Calculated properties

titanium tungsten ruthenium carbide (TiWRuC) (P6_3mc) by DFT (r2SCAN) → volume per atom 12.7 Å³/atom
Li3YBr4Cl2 (C2) by r2SCAN+rVV10 → volume per atom 24.2 Å³/atom
cubic Laves phase DyAl2 by DFT-PBE (remark: doubtful) → N(E) within ~0.4 eV of E_F 1.608 states/eV per atom, spin polarisation of the electronic states near the Fermi level -67.25 %
calcium iron nitride (CaFeN2) (I-42d) by DFT-PBE → largest atomic magnetic moment 1.43 μ_B, μ_0M 0.00 T, magnitude of the spin polarisation P at the Fermi energy 0.0 %, E(lowest non-FM order) − E(FM) -28.4 meV per magnetic atom
barium thorium oxide (BaThO3) (Pnma), temperature: 300 by Boltzmann equation in r2SCAN → lattice thermal conductivity (κ_xx + κ_yy + κ_zz)/3 at 300 K in r2SCAN 2.37 W/(m·K)
AlB2-type YB2 by DFT-PBEsol → lowest zone-center optical phonon frequency (negative if imaginary) 355.4 1/cm, 300 K lattice-scattering resistivity in the basal plane 12.14 micro-ohm cm, phonon-limited resistivity along the c axis at 300 K 14.90 micro-ohm cm, EPC constant λ 0.381, electronic mean free path ℓ at 300 K 10.04 nm; vs measured: resistivity = 39 μΩ cm (AlB2 type, single crystal, in the basal plane), resistivity = 39 μΩ cm (300 K)
Zr2SnH4 (I4/mcm) by DFT (r2SCAN) → mass per unit volume 6.56 g/cc, decomposition energy ΔE_d (compound minus competing phases) 219 meV per atom, cohesive energy E_c 3.75 eV atom⁻¹, Fermi-level density of states 0.35 per eV per atom
thallium cadmium fluoride (Tl2CdF4) (Pbam) by DFT (r2SCAN) → net magnetic moment μ 0.00 μB/atom
Sr7Br12 (R-3) by HSEsol → calculated E_gap 1.61 eV
KAsO3 (C222_1) by hybrid DFT (HSE06) → enthalpy of formation -1.55 eV atom⁻¹
Zn4Se2TeS (I-42m) by DFT (r2SCAN) → volume per atom 23.2 Å³/atom
Si2N2IBr (Pc) by r2SCAN+rVV10 → mass per unit volume 4.01 g/cc, decomposition energy ΔE_d (compound minus competing phases) 38 meV per atom, cohesive energy E_c 4.71 eV atom⁻¹
Mg3ZnO4 (Pm-3m), -1% biaxial strain in the (001) plane by DFT-PBE (remark: doubtful) → orientationally averaged effective hole mass (harmonic average) 0.932 m0
Lu-Ni-Al compound LuNi2Al (Fm-3m) by DFT-PBEsol → mass per unit volume 9.18 g/cc, Fermi-level density of states 0.58 per eV per atom
La2MgGeO6 (R-3) by DFT-PBE → mass per unit volume 6.47 g/cc, decomposition energy ΔE_d (compound minus competing phases) 16 meV per atom, cohesive energy E_c 6.06 eV atom⁻¹
PdTeBr8 (C2/m) by r2SCAN+rVV10 → mass per unit volume 4.65 g/cc, decomposition energy ΔE_d (compound minus competing phases) 37 meV per atom, cohesive energy E_c 2.18 eV atom⁻¹
ZnGe4S5 (P3m1) by r2SCAN+rVV10 → enthalpy of formation -0.33 eV atom⁻¹
barium magnesium antimonide (BaMg2Sb2) (P-3m1) by LAK → orientationally averaged effective hole mass (harmonic average) 0.277 m0
hexagonal close-packed Rb by PW91 (remark: doubtful) → mean magnitude of the group velocity on the Fermi surface 6.668 10⁵ m/s
titanium vanadium germanide (TiVGe2) (P4/mmm) by DFT-PBEsol → ρ_0λ along c 11.83 10⁻¹⁶ Ω m²
fluorite-type CoSi2(111) surface (Fm-3m), 15.3 Å film by DFT-PBE → WF 4.99 eV; vs measured: CoSi2 (Fm-3m): work function = 4.62 eV (polycrystal)
Sm2Bi4O9 (P21212), no spin by DFT (r2SCAN) → volume per atom 17.4 Å³/atom
potassium indium sulfide (KInS2) (R-3m) by r2SCAN+rVV10 → mass per unit volume 3.83 g/cc, decomposition energy ΔE_d (compound minus competing phases) 10 meV per atom, cohesive energy E_c 3.58 eV atom⁻¹
calcium bismuth niobium oxide (Ca2BiNbO6) (Amm2) by DFT-PBEsol (remark: doubtful) → orientationally averaged effective hole mass (harmonic average) 1.626 m0